SmV2O6(IO3) (Pbcm) by DFT (r2SCAN) => V/N 13.8 Å³/atom [experiment: volume 13.73 Å³/atom (100 K, diffraction)]
MoTe2/GaS heterobilayer by HSE06 with r2SCAN's spin-orbit shift => computed band gap E_g of the bottom layer 3.30 eV, computed band gap E_g of the top layer 1.37 eV
CaScGa2Al2 (P-3m1) by DFT (r2SCAN) => L* 77, color coordinate a* 5, CIE 1976 b* coordinate 0.00, chroma C* 5
LaAgAsO (P4/nmm) by DFT (r2SCAN) => electric field gradient (EFG) V_zz at arsenic nuclei -6.92 ×10²¹ V/m², asymmetry parameter of the electric field gradient at As 0.00, absolute value of eQV_zz/h at the arsenic nucleus 52.0 MHz, highest pure quadrupole resonance frequency of arsenic 26.0 MHz, electric field gradient (EFG) V_zz at oxygen nuclei 0.68 ×10²¹ V/m², asymmetry parameter of the electric field gradient at O 0.00
Ba14Au6N3 (P3m1) by DFT (r2SCAN) => electron population outside the atomic regions per formula unit 0.22
Ca2IrO4 (I4_1/acd) by DFT (r2SCAN) => V/N 12.6 Å³/atom [experiment: Ca2IrO4 (P-62m): volume 11.70 Å³/atom (diffraction)]
Ge3SeTe2 (C2/c) by DFT (LDA) (remark: doubtful: the gap is so narrow that the bands may be inverted) => hole effective mass (harmonic mean over directions) 0.025 m₀
LaSc2Rh (P4/mmm) by DFT (r2SCAN) => absolute value of eQV_zz/h at the scandium nucleus 1.51 MHz, highest pure quadrupole resonance frequency of scandium 0.323 MHz, electric field gradient (EFG) V_zz at rhodium nuclei 0.34 ×10²¹ V/m², asymmetry parameter of the electric field gradient at Rh 0.00
PaHfMoO6 (P-31c) by r2SCAN+U => spacing between the uppermost valence band and the next one of like spin 0.12 eV
C6H6LaNO8S (P-1) by r2SCAN+rVV10 => V/N 10.6 Å³/atom
D019 MoCo3 by DFT (r2SCAN) => first moment of the normalized molybdenum partial phonon density of states 184 cm⁻¹, first moment of the normalized cobalt partial phonon density of states 218 cm⁻¹
Mn5Fe5Ga2 (C2/m) by DFT (r2SCAN) => mean Bader atomic volume of manganese 12.3 Å³, mean Bader atomic volume of iron 13.3 Å³, mean Bader atomic volume of gallium 14.3 Å³
Fr2NaCoH6 (P-3m1) by DFT (r2SCAN) => distance to the convex hull 0.0 meV atom⁻¹, ρ_calc 4.77 g/cc, heat of formation with spin-orbit effects included -0.270 eV per atom
AgIn2BiI6 (R3) by vdW-DF3-opt2 => V/N 40.6 Å³/atom
KCdP (P-6m2) by DFT-PBEsol => enthalpy of formation -0.33 eV per atom
Y3Mg3Ir2Ag (P-62m) by DFT (r2SCAN) => elastic stiffness constant C11 122 GPa, elastic stiffness constant C12 63.3 GPa, elastic stiffness constant C13 70.6 GPa, elastic stiffness constant C33 118 GPa, elastic stiffness constant C44 37.1 GPa
BaMg2Al2N4 (Cm), at 600 K by DFT (r2SCAN) => cubic anharmonicity of the forces at classical thermal amplitudes as a percentage of the harmonic term 19, 4ph percentage of the scattering rate of heat-carrying modes 9, off-diagonal contribution to lattice thermal conductivity in percent 8
Pd2Zn (I4/mmm) by DFT (r2SCAN) => minimum palladium–zinc bond distance d_min 2.59 Å
Ba3Mg2Bi4 (C2/m) by r2SCAN+rVV10 => V/N 36.9 Å³/atom
magnesium monosulfide (R3m), point defect Fe_Mg, Wyckoff site 3a, x = 0, y = 0, z = 0 by r2SCAN with HSE06 band edges => trap level E_t − E_v (+1/0) 1.80 eV, trap depth E_c − E_t (+1/0) 2.73 eV, trap level E_t − E_v (0/-1) 4.05 eV, trap depth E_c − E_t (0/-1) 0.48 eV
RhIr2Te6 (110) (C2/m), film thickness 7.9 Å by DFT (LDA) => electronic DOS in a window of about ±0.2 eV centered on the Fermi energy 0.692 states/eV per atom
NaV3Br8 (R-3m) by r2SCAN+U+rVV10 => V 3d contribution to N(E_F) in states per eV per V atom 1.08, Br 4p contribution to N(E_F) in states per eV per Br atom 0.097
LiScPuCl6 (P-31c) by r2SCAN+rVV10 => enthalpy of formation -2.35 eV per atom
Ho3Cu4Sn4 (C2/m) by DFT (r2SCAN) => interband ε_2 averaged over 800–2500 nm 21